First-principles data

compound & space group & case & functional & remark & result & experiment \\
\hline
perovskite KCuF3 & I4/mcm & - & r2SCAN+rVV10 & - & wavenumber of the lowest optical phonon at the Γ point 58 1/cm; highest Γ-point phonon frequency without LO–TO splitting 503 1/cm & - \\
Hf2N2S & P-3m1 & at 3 GPa & DFT-PBEsol & without LO-TO splitting & highest Γ-point phonon frequency 640 1/cm & - \\
Li & Im-3m & +1.6% biaxial strain in the (001) plane, other dimensions held & WC & - & density of electronic states g(E) within roughly 0.2 eV on either side of the Fermi level 0.481 states/eV per atom; avg. Fermi velocity v$_F$ 8.440 10⁵ m/s; free-carrier plasma energy averaged over all directions 6.662 eV; in-plane Drude plasma frequency 6.659 eV; intraband plasma energy for polarisation parallel to the c axis 6.669 eV; mean ρ$_0$ × λ over crystal directions 9.620 10⁻¹⁶ Ω m² & unstrained Li (Im-3m): plasma energy 6.4 eV (by fitting optical data), plasma energy 6.4 eV (Drude fit to optical data) \\
Ca(OH)I & C2/m & - & r2SCAN+rVV10 & - & ΔH$_f$ -2.03 eV atom⁻¹ & - \\
TiAl$_2$Si & I4/mmm & - & DFT-r2SCAN & - & logarithmic moment ω$_{log}$ of the Eliashberg spectral function at the r2SCAN level 25.7 meV; intrinsic London penetration depth calculated with r²SCAN 52 nm; r2SCAN superconducting coherence length in the clean limit 231 nm; relative spread of the superconducting gap Δ$_k$ across the Fermi surface in r2SCAN 93 %; electron–phonon coupling constant times mean square phonon energy in r2SCAN 416 meV² & - \\
Pd & Fm$\bar{3}$m & - & DFT-PBE & - & average volume per atom 15.4 Å³/atom & volume 14.71 Å³/atom (diffraction) \\
Eu$_2$Cr$_5$O$_{10}$ & P$\bar{1}$ & - & r2SCAN+U & - & mass per unit volume 5.71 g/cm3; energy above the convex hull of competing phases 7 meV atom⁻¹; DOS at the Fermi level 0.64 per eV per atom & - \\
Ca$_6$NiP$_4$ & P6$_3$mc & - & DFT-r2SCAN & - & calculated electronic band gap 0.16 eV & - \\
PbLaBiO$_4$ & I4mm & - & HSE06 with spin-orbit coupling & - & HSE06 VBM valley splitting 49 meV & - \\
Li2NiF4 & P1 & - & DFT-r2SCAN & - & ΔH$_f$ -2.75 eV atom⁻¹ & - \\
SrGe(BO$_3$)$_2$ & R$\bar{3}$ & - & DFT-r2SCAN & - & mass per unit volume 4.26 g/cm3; energy above the convex hull of competing phases 14 meV atom⁻¹; energy of cohesion 6.10 eV atom⁻¹ & - \\
fluorite-type AuGa$_2$ & - & at 5 GPa & DFT-PBEsol & - & lowest zone-centre optic mode frequency (negative when imaginary) 158.1 1/cm; electron-phonon coupling strength λ 0.475; average distance an electron travels between collisions at room temperature 13.18 nm & AuGa2 (fluorite, Fm-3m) at ambient pressure: electron–phonon coupling constant 0.442 (single crystal, by McMillan's formula, from measured Tc, assuming mu* = 0.1) \\
MnNiBe2As & P4/nmm & - & the learned potential PET-OMATPES, at its own relaxed structure and not DFT's & - & volume after relaxation with a machine-learning potential only 11.80 Å³/atom; MLIP formation energy of the MLIP-relaxed structure -0.271 eV atom⁻¹; distance to the convex hull for the structure optimised solely with a machine-learnt potential 152 meV atom⁻¹ & - \\
Ga2AlBN4 & P-42m & +0.75% biaxial strain in the (001) plane & r2SCANh & - & calculated electronic band gap 4.11 eV & - \\
L12 LaSn3 & Pm-3m & - & DFT-PBE & doubtful & density of electronic states g(E) within roughly 0.2 eV on either side of the Fermi level 0.610 states/eV per atom; avg. Fermi velocity v$_F$ 6.018 10⁵ m/s & - \\
NaLiAuIn & F$\bar{4}$3m & - & DFT-r2SCAN & - & mass per unit volume 7.38 g/cm3; energy above the convex hull of competing phases 54 meV atom⁻¹; energy of cohesion 2.49 eV atom⁻¹; DOS at the Fermi level 0.34 per eV per atom & - \\
GeAs2-type SiP$_2$ & - & - & DFT-r2SCAN & - & ΔH$_f$ -0.16 eV atom⁻¹ & - \\
CoAlSi & F$\bar{4}$3m & - & r2SCAN+rVV10 & - & mass per unit volume 4.69 g/cm3; energy above the convex hull of competing phases 115 meV atom⁻¹; energy of cohesion 4.84 eV atom⁻¹; DOS at the Fermi level 0.62 per eV per atom & - \\
cuprite Cu$_2$O & - & +1.5% uniaxial strain along [001] & DFT-PBEsol & - & lowest zone-centre optic mode frequency (negative when imaginary) 64.62 1/cm & - \\
BaZnAsF & P4/nmm & - & DFT-r2SCAN & - & mass per unit volume 5.75 g/cm3; energy above the convex hull of competing phases -25 meV atom⁻¹; energy of cohesion 3.93 eV atom⁻¹ & - \\
TlCu2Se2 & I4/mmm & - & DFT-r2SCAN & - & mass per unit volume 7.64 g/cm3; energy above the convex hull of competing phases -41 meV atom⁻¹; energy of cohesion 3.30 eV atom⁻¹; DOS at the Fermi level 0.44 per eV per atom & - \\
ThCr2Si2-type BaPd$_2$As$_2$ & - & - & DFT-PBEsol & - & average volume per atom 20.6 Å³/atom & - \\
BaSrTi2O6 & Amm2 & at 2 GPa & DFT-r2SCAN & - & calculated electronic band gap 2.35 eV & Ba0.5Sr0.5TiO3 (alloy, Pm-3m): optical gap 3.2 eV (film, spin-coated at 8000 rpm on Si(100), annealed 850 C, reflectance Tauc plot) \\
Li$_5$Cd$_2$ & R$\bar{3}$m & - & PW91 & - & ΔH$_f$ -0.21 eV atom⁻¹ & - \\
TiRh$_6$B$_4$ & P$\bar{6}$m2 & - & DFT-r2SCAN & the magnetic order is undecided & magnetic moment 0.05 μ_B/atom & - \\
BaHgS$_2$ & Pmc2$_1$ & - & DFT-r2SCAN & - & magnetic moment 0.00 μ_B/atom & - \\
MnBi$_4$ & Cmmm & - & DFT-r2SCAN & - & ΔH$_f$ 0.08 eV atom⁻¹ & - \\
Zn$_2$NCl & Pna2$_1$ & - & DFT-HSE06 & - & calculated minimum direct band gap 3.52 eV & band gap 3.21 eV \\
Rb2HfBi2 & Ibam & - & DFT-r2SCAN & - & mass per unit volume 5.65 g/cm3; energy above the convex hull of competing phases -45 meV atom⁻¹; energy of cohesion 2.94 eV atom⁻¹ & - \\
InGa$_4$As$_5$ & Cm & $\mathrm{v_{As}}^{0}$ defect (site 2 of 5), 30-atom cell & DFT-r2SCAN & doubtful & M$_{tot}$ per cell 0.988 Bohr magnetons & - \\
GeSiC$_2$ & R3m & +1.6% biaxial strain in the (0001) plane & SCAN & - & directionally averaged hole effective mass (harmonic mean) 0.362 mₑ; strain energy per atom 8.559 meV atom⁻¹; average in-plane normal stress (+ tensile, − compressive) 7.750 GPa & - \\
Ag$_3$CrClO$_4$ & P4/nmm & - & DFT-PBE & - & ΔH$_f$ -0.94 eV atom⁻¹ & - \\